Simulation summary

## HfZr2C2N (P3m1)
DFT (PBEsol) results
elastic constant C33: 478.4 GPa
elastic constant C44: 196.6 GPa
Drude plasma energy (mean over directions): 5.215 eV
Drude plasma energy (in the basal plane): 5.648 eV
Drude plasma energy (along c): 4.217 eV
resistivity times mean free path, ρλ (mean over directions): 15.58 10⁻¹⁶ Ω m²

## gallium indium nitride (GaInN2) (R3m)
DFT (PBEsol) results
elastic constant C33: 318.3 GPa
elastic constant C44: 59.16 GPa
Poisson's ratio (Hill average): 0.304
Vickers hardness (empirical estimate): 10.57 GPa
longitudinal speed of sound in a polycrystal: 6.138 km/s
transverse speed of sound in a polycrystal: 3.256 km/s

## scandium yttrium nitride (ScYN2) (R3m)
DFT (PBEsol) results
elastic constant C33: 217.4 GPa
elastic constant C44: 25.11 GPa
Poisson's ratio (Hill average): 0.383
longitudinal speed of sound in a polycrystal: 6.458 km/s
transverse speed of sound in a polycrystal: 2.817 km/s
elastic Debye temperature: 375.8 K

## rutile GeO2 (P4_2/mnm)
DFT (PBEsol) results
elastic constant C33: 533.4 GPa
elastic constant C44: 142.2 GPa
Poisson's ratio (Hill average): 0.257
longitudinal speed of sound in a polycrystal: 8.154 km/s
transverse speed of sound in a polycrystal: 4.661 km/s
elastic Debye temperature: 730.0 K
experimental value: C33 = 599.4 GPa (single crystal, ultrasonics), C44 = 161.5 GPa (single crystal, ultrasonics), Poisson's ratio = 0.26 (tetragonal, isotropic average), longitudinal speed of sound = 8.56 km/s (rutile, 298 K), transverse speed of sound = 4.9 km/s (rutile, 298 K), Debye temperature = 870 K (tetragonal)

## Al5AsN4 (I-4)
r2SCAN meta-GGA results
elastic constant C33: 259.3 GPa
elastic constant C44: 144.8 GPa
Poisson's ratio (Hill average): 0.255
Vickers hardness (empirical estimate): 14.76 GPa
longitudinal speed of sound in a polycrystal: 9.078 km/s
transverse speed of sound in a polycrystal: 5.207 km/s

## Pd-Cu-Sn compound Pd3Cu3Sn2 (P-6m2)
DFT (PBEsol) results
elastic constant C33: 253.7 GPa
elastic constant C44: 51.14 GPa
Poisson's ratio (Hill average): 0.359
longitudinal speed of sound in a polycrystal: 4.539 km/s
transverse speed of sound in a polycrystal: 2.128 km/s
elastic Debye temperature: 289.9 K

## Ruddlesden-Popper Ba2ZrO4 (I4/mmm)
DFT (PBEsol) results
elastic constant C33: 203.8 GPa
elastic constant C44: 44.50 GPa
Poisson's ratio (Hill average): 0.287
longitudinal speed of sound in a polycrystal: 5.666 km/s
transverse speed of sound in a polycrystal: 3.098 km/s
elastic Debye temperature: 403.4 K

## SeTeZn2 (P-4m2), -3.6% biaxial strain in the (001) plane
DFT (PBEsol) results
elastic constant C33: 98.06 GPa
elastic constant C44: 33.38 GPa
energy relative to the unstrained cell: 17.05 meV/atom
mean in-plane stress, positive in tension: -2.890 GPa
Poisson's ratio (Hill average): 0.332
longitudinal speed of sound in a polycrystal: 4.161 km/s

## YGaN2 (P3m1)
DFT (PBEsol) results
elastic constant C33: 179.4 GPa
elastic constant C44: 29.99 GPa
Poisson's ratio (Hill average): 0.369
longitudinal speed of sound in a polycrystal: 5.813 km/s
transverse speed of sound in a polycrystal: 2.651 km/s
elastic Debye temperature: 363.8 K

## CN2Nb2W (P3m1)
DFT (PBEsol) results
elastic constant C33: 822.7 GPa
elastic constant C44: 247.2 GPa
Drude plasma energy (mean over directions): 1.986 eV
Drude plasma energy (in the basal plane): 2.276 eV
Drude plasma energy (along c): 1.214 eV
resistivity times mean free path, ρλ (mean over directions): 38.21 10⁻¹⁶ Ω m²

## Al2AsSb (P-4m2), +2% biaxial strain in the (001) plane
DFT (PBEsol) results
elastic constant C33: 80.19 GPa
elastic constant C44: 42.80 GPa
energy relative to the unstrained cell: 5.707 meV/atom
mean in-plane stress, positive in tension: 1.733 GPa
Poisson's ratio (Hill average): 0.256
longitudinal speed of sound in a polycrystal: 5.050 km/s

## In2AlN3 (P-3m1)
DFT (PBEsol) results
elastic constant C33: 422.7 GPa
elastic constant C44: 111.3 GPa
Poisson's ratio (Hill average): 0.257
longitudinal speed of sound in a polycrystal: 6.944 km/s
transverse speed of sound in a polycrystal: 3.973 km/s
elastic Debye temperature: 588.4 K

## HfSiC2 (P3m1), +0.8% biaxial strain in the (0001) plane
DFT (PBEsol) results
elastic constant C33: 217.9 GPa
elastic constant C44: 50.72 GPa
energy relative to the unstrained cell: 1.124 meV/atom
mean in-plane stress, positive in tension: 1.874 GPa
Poisson's ratio (Hill average): 0.332
longitudinal speed of sound in a polycrystal: 5.830 km/s

## Nb-W-Co compound NbWCo6 (P-6m2)
r2SCAN meta-GGA results
elastic constant C33: 538.0 GPa
elastic constant C44: 128.0 GPa
Poisson's ratio (Hill average): 0.283
longitudinal speed of sound in a polycrystal: 6.464 km/s
transverse speed of sound in a polycrystal: 3.556 km/s
elastic Debye temperature: 524.0 K

## As2BGa (I-42d)
DFT (PBEsol) results
elastic constant C33: 159.7 GPa
elastic constant C44: 87.33 GPa
Poisson's ratio (Hill average): 0.210
Vickers hardness (empirical estimate): 10.77 GPa
longitudinal speed of sound in a polycrystal: 5.983 km/s
transverse speed of sound in a polycrystal: 3.624 km/s

## Ag-Au-Sn compound AgAuSn (I4/mmm)
DFT (PBE) results
elastic constant C33: 102.6 GPa
elastic constant C44: 24.26 GPa
Poisson's ratio (Hill average): 0.397
longitudinal speed of sound in a polycrystal: 3.057 km/s
transverse speed of sound in a polycrystal: 1.266 km/s
elastic Debye temperature: 154.9 K

## beryllium zinc selenide (BeZnSe2) (R3m), +1% biaxial strain in the (0001) plane
DFT (PBEsol) results
elastic constant C33: 139.9 GPa
elastic constant C44: 33.77 GPa
energy relative to the unstrained cell: 1.491 meV/atom
mean in-plane stress, positive in tension: 1.422 GPa
Poisson's ratio (Hill average): 0.269
longitudinal speed of sound in a polycrystal: 4.891 km/s

## TiNb2C3 (P-3m1)
r2SCAN meta-GGA results
elastic constant C33: 539.2 GPa
elastic constant C44: 222.3 GPa
Drude plasma energy (mean over directions): 6.179 eV
Drude plasma energy (in the basal plane): 6.140 eV
Drude plasma energy (along c): 6.257 eV
resistivity times mean free path, ρλ (mean over directions): 9.337 10⁻¹⁶ Ω m²

## α-BeO4S, -1.2% biaxial strain in the (001) plane
DFT (PBEsol) results
elastic constant C33: 99.59 GPa
elastic constant C44: 36.17 GPa
energy relative to the unstrained cell: 0.712 meV/atom
mean in-plane stress, positive in tension: -0.558 GPa
Poisson's ratio (Hill average): 0.125
longitudinal speed of sound in a polycrystal: 5.637 km/s

## delafossite AlCuO2 (R-3m), at 8 GPa
DFT (PBEsol) results
elastic constant C33: 664.4 GPa
elastic constant C44: 33.38 GPa
Poisson's ratio (Hill average): 0.327

## niobium zirconium nitride (NbZrN2) (P4/nmm)
DFT (PBEsol) results
elastic constant C33: 637.5 GPa
elastic constant C44: 85.42 GPa
Poisson's ratio (Hill average): 0.284
longitudinal speed of sound in a polycrystal: 7.885 km/s
transverse speed of sound in a polycrystal: 4.334 km/s
elastic Debye temperature: 643.8 K

## hafnium titanium carbide (HfTi2C3) (P-3m1)
r2SCAN meta-GGA results
elastic constant C33: 495.5 GPa
elastic constant C44: 190.2 GPa
Drude plasma energy (mean over directions): 3.780 eV
Drude plasma energy (in the basal plane): 3.747 eV
Drude plasma energy (along c): 3.846 eV
resistivity times mean free path, ρλ (mean over directions): 24.40 10⁻¹⁶ Ω m²

## O3-NaO2Rh
DFT (PBEsol) results
elastic constant C33: 162.7 GPa
elastic constant C44: 56.76 GPa
Poisson's ratio (Hill average): 0.272
longitudinal speed of sound in a polycrystal: 6.044 km/s
transverse speed of sound in a polycrystal: 3.384 km/s
elastic Debye temperature: 507.7 K

## C2Hf2NTa (P-3m1)
DFT (PBEsol) results
elastic constant C33: 521.4 GPa
elastic constant C44: 231.7 GPa
Poisson's ratio (Hill average): 0.217
longitudinal speed of sound in a polycrystal: 6.386 km/s
transverse speed of sound in a polycrystal: 3.839 km/s
elastic Debye temperature: 560.2 K

## Cs2PtC2 (P-3m1)
DFT (PBEsol) results
elastic constant C33: 293.3 GPa
elastic constant C44: 4.76 GPa
Poisson's ratio (Hill average): 0.317

## Cd2STe (P-4m2), +0.75% biaxial strain in the (001) plane
DFT (PBEsol) results
elastic constant C33: 57.26 GPa
elastic constant C44: 19.75 GPa
energy relative to the unstrained cell: 0.427 meV/atom
mean in-plane stress, positive in tension: 0.303 GPa
Poisson's ratio (Hill average): 0.361
longitudinal speed of sound in a polycrystal: 3.562 km/s

## zirconium titanium nitride (Zr2TiN) (P6_3/mmc)
DFT (PBEsol) results
elastic constant C33: 252.9 GPa
elastic constant C44: 56.96 GPa
Poisson's ratio (Hill average): 0.287
longitudinal speed of sound in a polycrystal: 6.142 km/s
transverse speed of sound in a polycrystal: 3.358 km/s
elastic Debye temperature: 439.3 K

## scheelite-type INaO4 (I4_1/a)
DFT (PBEsol) results
elastic constant C33: 51.33 GPa
elastic constant C44: 14.31 GPa
Poisson's ratio (Hill average): 0.280
longitudinal speed of sound in a polycrystal: 3.530 km/s
transverse speed of sound in a polycrystal: 1.951 km/s
elastic Debye temperature: 268.9 K

## indium aluminum nitride (InAl2N3) (P3m1)
DFT (PBEsol) results
elastic constant C33: 380.1 GPa
elastic constant C44: 68.63 GPa
Poisson's ratio (Hill average): 0.290
Vickers hardness (empirical estimate): 12.83 GPa
longitudinal speed of sound in a polycrystal: 7.696 km/s
transverse speed of sound in a polycrystal: 4.188 km/s

## ε-H2Ti (I4/mmm), at 6 GPa
DFT (PBEsol) results
elastic constant C33: 195.6 GPa
elastic constant C44: 28.43 GPa
Poisson's ratio (Hill average): 0.412
longitudinal speed of sound in a polycrystal: 7.256 km/s
transverse speed of sound in a polycrystal: 2.811 km/s
elastic Debye temperature: 503.3 K

## C2MoSi (P6_3mc)
DFT (PBEsol) results
elastic constant C33: 454.2 GPa
elastic constant C44: 75.44 GPa
Poisson's ratio (Hill average): 0.301
longitudinal speed of sound in a polycrystal: 8.208 km/s
transverse speed of sound in a polycrystal: 4.378 km/s
elastic Debye temperature: 645.1 K

## TaZr2C2N (P3m1)
r2SCAN meta-GGA results
elastic constant C33: 475.9 GPa
elastic constant C44: 192.0 GPa
Drude plasma energy (mean over directions): 5.008 eV
Drude plasma energy (in the basal plane): 5.338 eV
Drude plasma energy (along c): 4.272 eV
resistivity times mean free path, ρλ (mean over directions): 12.73 10⁻¹⁶ Ω m²